Computed values

V_O in Ga1 O4 V1 in C2/m, #12 (Wyckoff 4i, at 0.14 0 1.0 in direct coordinates) was studied in HSE06, where its (2+/+) double donor level above the valence band equals 2.17 eV and its (2+/+) double donor level below the conduction band equals 1.55 eV. Within r2SCAN, LiPa5Se8 in I-4 is found to have a Pa 6d PDOS at E_F (states/eV/Pa atom) of 0.23, a Pa 5f PDOS at E_F (states/eV/Pa atom) of 1.08 and a Se 4p PDOS at E_F (states/eV/Se atom) of 0.029. Within r2SCAN+rVV10, B1 N1 in P-6m2, #187 (uniaxially strained by +1.5% along [0001]) (remark: without LO-TO splitting) is found to have a highest optical phonon frequency at Γ of 1375 cm-1. In the lab, unstrained B1 N1 (hexagonal, P63/mmc) shows a highest zone-centre phonon of 1370 cm⁻¹ (Lorentz oscillator parameters from literature infrared data). rock-salt AgBr in Fm-3m, #225 was studied in r2SCAN, where its frequency of the most intense IR-active phonon equals 82 cm-1, its intensity of the strongest infrared line equals 141 km/mol, its sum of infrared (IR) band intensities equals 141 km/mol and its highest polar longitudinal optical phonon frequency equals 127 cm-1. Measurements on it find a zone-centre LO phonon of 138 cm⁻¹ (NaCl type). A free-standing 2D crystal of ordered GeSe0.375S0.125Te0.5 was studied in rMS-RPBEl (remark: doubtful: it includes the strain energy of another functional's geometry), where its ΔE_f equals -0.06 eV per atom. RbKS in P4/nmm was studied in r2SCAN (remark: without LO-TO splitting), where its highest optical phonon frequency at Γ equals 202 cm-1. Within r2SCAN+D3(BJ), 1T-HfS2 in P-3m1 (+2.4% uniaxial strain along [1-100]) is found to have a lowest zone-centre optic mode frequency (negative when imaginary) of 151.1 cm-1, a mean κ_lat (T = 300 K) of 12.86 W/mK, a phonon thermal conductivity κ_ph in the plane normal to c at 300 K of 17.74 W/mK, a κ_L,c(300 K) of 3.088 W/mK and an isotopically pure lattice thermal conductivity κ_pure at 300 K, averaged over x, y and z of 12.94 W/mK. Ti4 W1 Zn3 in P4/mmm, #123 was studied in r2SCAN, where its bulk modulus B equals 131 GPa. Within r2SCAN, Gd1 K1 O8 W2 in C2/c, #15 (300 K) is found to have a single-grain lattice thermal conductivity κ_l (a axis, 100 nm grain) of 1.9 W/mK, a κ_L along b in a single 100 nm grain of 1.5 W/mK and a lattice contribution to the thermal conductivity along c within one grain of size 100 nm of 2.6 W/mK. Within PBEsol, C1 Si7 in Cm, #8 is found to have a lowest zone-centre optic mode frequency (negative when imaginary) of 86.57 cm-1. Within r2SCAN+U, Ba1 Cl1 F1 Mn1 O4 P1 in P21/c, #14 is found to have an electric field gradient V_zz at Ba of 7.11 ×10²¹ V/m², a quadrupole asymmetry parameter for barium of 0.63, a magnitude of e²qQ/h at the Ba site of 40.6 MHz, a highest ν_NQR(Ba) of 21.6 MHz, an electric field gradient V_zz at Mn of -2.59 ×10²¹ V/m² and a quadrupole asymmetry parameter for manganese of 0.35. B1 C1 Nd2 in C2/m, #12 was studied in r2SCAN+D4, where its ρ_calc equals 5.93 g/cm^3, its energy relative to competing phases equals -17 meV atom⁻¹ and its Fermi-level density of states equals 0.56 per eV per atom. C3 Cr4 Ge3 V2 in C2/c, #15 was studied in r2SCAN, where its highest spin moment in any atom-centred sphere equals 1.50 μ_B and its energy of the lowest competing magnetic order relative to the lowest altermagnetic order equals -3.7 meV per magnetic atom. O48 Rh1 Sn15 W1 Zr7 in P1, #1 was studied in r2SCAN, where its max. atomic moment equals 2.09 μ_B and its magnetisation μ_0M equals 0.04 T. Within r2SCAN+rVV10, the In(110)/HgCdO2(100) interface (remark: this method failed a lab check: work of separation) is found to have a work of separation of 0.917 J m⁻². Within LDA, monoclinic ZnAs2 is found to have a ΔE_f of -0.11 eV per atom. Measurements on it find a formation enthalpy of -41.8 kJ/mol (single crystal, 298.15 K). N1 Sc2 Sn1 in R-3m, #166 was studied in r2SCAN, where its electric field gradient V_zz at N equals 0.16 ×10²¹ V/m², its quadrupole asymmetry parameter for nitrogen equals 0.00, its magnitude of e²qQ/h at the N site equals 0.077 MHz and its highest ν_NQR(N) equals 0.058 MHz. Ti7As2S2 in Imm2 was studied in r2SCAN, where its absorption cross section per particle volume (C_abs/V) for a small sphere immersed in water, 400 to 700 nm equals 15 μm²/μm³ and its absorption cross section per particle volume (C_abs/V) for a small sphere immersed in water, 700 to 1350 nm equals 4.6 μm²/μm³. Within r2SCAN with HSE06 band edges, Fe_i in diamond-cubic Ge (remark: further charges may be stable) is found to have an emission FWHM at 300 K for hole capture in charge state 0 of 0.25 eV. Within r2SCAN+rVV10, Ag1 F4 O2 Re1 in P-421m, #113 is found to have a computed band gap of 1.98 eV. Within r2SCAN, P2 Y1 in P21/c, #14 is found to have a ΔE_f of -1.21 eV per atom. Within r2SCAN, Hf2 Mg1 Zr3 in P4/mmm, #123 is found to have a Hf 5d orbital occupancy per atom of 3.0, a hafnium 5d band centre (filled states only, Fermi level at zero) of -1.55 eV, a Zr 4d orbital occupancy per atom of 3.2 and a zirconium 4d band centre (filled states only, Fermi level at zero) of -1.38 eV. Within PBEsol, ZrTi2N in Cmmm is found to have a ΔE_f of -1.12 eV per atom. Within r2SCAN+rVV10, the TiSe2(0001)/bcc W(110) interface is found to have a work of separation of 1.82 J m⁻², a shortest film–substrate distance of 2.52 Å and a contact potential difference V_CPD of 0.597 eV.